Calculated properties

## Sr2NiIrGa4 (space group Amm2)
r2SCAN results
lightness (L*): 78
CIELAB red-green coordinate a*: 2
yellowness (b*): 17
CIELAB chroma C*: 17

## triclinic AtSe$_4$Ta (space group #2)
r²SCAN+rVV10 results
mean net atomic charge of Ta from Bader analysis: 1.80 e
mean net atomic charge of Se from Bader analysis: -0.41 e
mean net atomic charge of At from Bader analysis: -0.15 e

## CdBeS2 (space group Pna21), Cl on S's site, site 4a at 0.05 0.6 0.66
r²SCAN with HSE06 band edges results
number of unpaired electrons in the +1 charge state: 0.00
number of unpaired electrons in the 0 charge state: 1
number of unpaired electrons in the -1 charge state: 0.00

## Na2LaAcS4 (space group P2/m)
r²SCAN+rVV10 results
m$_e$*: 0.68 m₀

## WTeO6 (space group R-3), holes
HSE06 with spin–orbit coupling results
thermoelectric power at 300 K and a carrier density of 1e+18 cm⁻³: 735 μV K⁻¹
thermoelectric power at 300 K and a carrier density of 1e+19 cm⁻³: 537 μV K⁻¹
thermoelectric power at 300 K and a carrier density of 1e+20 cm⁻³: 338 μV K⁻¹
thermoelectric power at 300 K and a carrier density of 1e+21 cm⁻³: 145 μV K⁻¹

## monoclinic AlInMg (space group #12)
r2SCAN results
magnitude of the In quadrupole coupling constant: 81.4 MHz
position of the highest-frequency peak in the indium NQR spectrum: 13.6 MHz
Al-site V$_{zz}$: -0.63 ×10²¹ V/m²
quadrupole asymmetry parameter for aluminum: 0.02
magnitude of the Al quadrupole coupling constant: 2.25 MHz
position of the highest-frequency peak in the aluminum NQR spectrum: 0.674 MHz

## a-Sn$_{0.54}$Zn$_{0.23}$Zr$_{0.14}$W$_{0.09}$O$_x$
r²SCAN+rVV10 results
remark: a learned potential made the glass
harmonic lattice specific heat C$_V$ at 500 K: 0.460 J/(g K)
harmonic lattice specific heat C$_V$ at 600 K: 0.475 J/(g K)

## delafossite CuO$_2$Rh (space group #166), point defect V$_{Cu}$, under the most favorable growth conditions for the defect
r²SCAN with HSE06 band edges results
remark: further charges may be stable
defect formation energy E^f for a mid-gap Fermi level: 0.59 eV

## RbBSe3 (space group P21/c)
r²SCAN+rVV10 results
atomic volume: 26.4 Å3/atom
expt.: volume = 26.77 Å³/atom (diffraction)

## monoclinic Bi$_5$O$_{12}$V$_2$ (space group #5)
PBEsol+DMFT at 600 K results
DMFT fractional weight of one magnetic ion species in the states at the poorer gap edge: 42 %

## tetragonal La$_2$O$_5$PdRa (space group #127)
r2SCAN results
Ra-site V$_{zz}$: -15.2 ×10²¹ V/m²
quadrupole asymmetry parameter for radium: 0.00
La-site V$_{zz}$: 9.48 ×10²¹ V/m²
quadrupole asymmetry parameter for lanthanum: 0.19
magnitude of the La quadrupole coupling constant: 47.2 MHz
position of the highest-frequency peak in the lanthanum NQR spectrum: 10.1 MHz

## Ca3Ga2N4 (space group C2/c)
r2SCAN results
mean Ca Bader volume: 12.1 Å3
mean Ga Bader volume: 9.9 Å3
mean N Bader volume: 16.6 Å3

## ferroelectric lithium metaniobate (space group #161), point defect Ge$_{Li}$, 1 out of 8
PBEsol results
substitution energy E$_{sub}$: 4.18 eV

## Pnma Ni$_2$Si (001)/Cmcm Ta$_3$N$_5$ (001) interface
r²SCAN+rVV10 results
remark: this method failed a lab check: work of separation
interfacial work of separation: 2.67 J m-2

## orthorhombic N$_4$Sc$_3$Zr (space group #65)
r2SCAN results
unscreened plasma frequency: 5.07 eV
r.m.s. Fermi speed: 8.62 ×10⁵ m/s
product of resistivity and mean free path: 16.7 ×10⁻¹⁶ Ω m²
minimum plasma frequency: 4.92 eV
maximum plasma frequency: 5.15 eV
resistivity–mean free path product along the best axis: 16.2 ×10⁻¹⁶ Ω m²

## Ba2Ag2Sn (space group C2/c)
r2SCAN results
mass density: 6.54 g/cm³
energy relative to competing phases: 25 meV/atom
energy of cohesion: 3.10 eV/atom
electronic density of states at the Fermi level N(E$_F$): 0.10 per eV per atom

## tetragonal Ga$_4$Ir$_5$Zn (space group #123)
r2SCAN results
unscreened Drude ħω_p: 5.04 eV
lowest bare plasma energy over all polarisations: 4.76 eV
lowest-energy plasmon: 19.90 eV
percentage of solar radiation absorbed by an opaque slab: 46 %
daylight transmittance of a 10 nm film: 28 %
width of the energy range where the principal components of Re ε differ in sign: 0.00 eV

## trigonal HgMgS$_3$Zn (space group #156)
HLE17 results
m$_e$*: 0.22 m₀

## cubic MnRhSnTi (space group #216)
r2SCAN results
heat of formation: -0.45 eV/atom

## FeCo4Ga3 (space group R-3m), -3% biaxial strain in the (0001) plane, other dimensions held
MACE-MPA-0 (machine-learned potential) results
strain energy: 35.26 meV/atom
avg. in-plane stress (+ = tension): -17.28 GPa

## monoclinic CaO$_4$Sr (space group #12), conduction electrons
r²SCAN with spin–orbit coupling results
thermoelectric power at 900 K and a carrier density of 1e+18 cm⁻³: -744 μV K⁻¹
thermoelectric power at 900 K and a carrier density of 1e+19 cm⁻³: -546 μV K⁻¹
thermoelectric power at 900 K and a carrier density of 1e+20 cm⁻³: -347 μV K⁻¹
thermoelectric power at 900 K and a carrier density of 1e+21 cm⁻³: -153 μV K⁻¹

## monoclinic La$_2$LiO$_6$Ta (space group #14)
r2SCAN results
ion-clamped dielectric constant: 4.42
ionic dielectric constant: 26.1
real part of the refractive index: 2.10
linear birefringence: 0.043
below-gap reflectance: 0.126
clamped-ion polarisability: 16.4 Å³ per formula unit

## rhombohedral GeHfO$_3$ (space group #160)
RPA@r²SCAN results
heat of formation: -2.63 eV/atom

## triclinic BiCoF$_6$ (space group #2)
r²SCAN+U results
bulk modulus divided by modulus of rigidity: 1.08
longitudinal elastic wave velocity (v$_l$): 2.81 km/s
transverse speed of sound: 1.81 km/s
mean sound velocity v$_m$: 1.98 km/s
Debye characteristic temperature: 241 K
κ$_L$,min: 0.60 W m-1 K-1

## zeta-dimanganese nitride (space group #60)
r2SCAN results
d ln M/d ln V: 0.90
K: 110 GPa

## cubic F$_6$GaSc (space group #225)
PBEsol results
remark: doubtful
reciprocal of the direction-averaged inverse hole effective mass: 3.031 m₀

## tetragonal Fe$_5$SnY (space group #129)
r2SCAN results
heat of formation: -0.13 eV/atom

## orthorhombic Cu$_5$GeNi$_6$ (space group #71)
r2SCAN results
per-atom electron population of the occupied Ni(3d) states: 8.9
mean energy of the filled nickel 3d states measured from the Fermi level: -1.57 eV
per-atom electron population of the occupied Cu(3d) states: 9.7
mean energy of the filled copper 3d states measured from the Fermi level: -2.88 eV
per-atom electron population of the occupied Ge(4s) states: 1.5
mean energy of the filled germanium 4s states measured from the Fermi level: -9.85 eV

## Sr3Zn8Al3 (space group Immm)
r2SCAN results
N_4d(E$_F$) of Sr in states/(eV·Sr atom): 0.79
N_3d(E$_F$) of Zn in states/(eV·Zn atom): 0.009
N_3p(E$_F$) of Al in states/(eV·Al atom): 0.39

## cubic rubidium hexafluorogermanate (space group #225)
r²SCAN with spin–orbit coupling results
SOC-induced split-off energy of the valence band: 0.033 eV
SOC-induced valence-band spin splitting: 0.00 meV
valence-band spin-splitting coefficient α: 0.00 eV Å
spin splitting of the conduction band: 0.00 meV
k-linear conduction-band spin-splitting coefficient: 0.00 eV Å

## VSbSe3 (space group Pnma), 121Sb Mössbauer spectrum
r²SCAN+rVV10 results
isomer shift at Sb nuclei (InSb standard): -5.19 mm/s
Sb Mössbauer quadrupole coupling constant e²qQ: 9.72 mm/s
Sb-site V$_{zz}$: -22.2 ×10²¹ V/m²
quadrupole asymmetry parameter for antimony: 0.25

## hexagonal boron nitride, +1% strain along [11-20], no Poisson relaxation
r²SCAN+rVV10 results
lowest zone-centre optic mode frequency (negative when imaginary): 53.89 cm^-1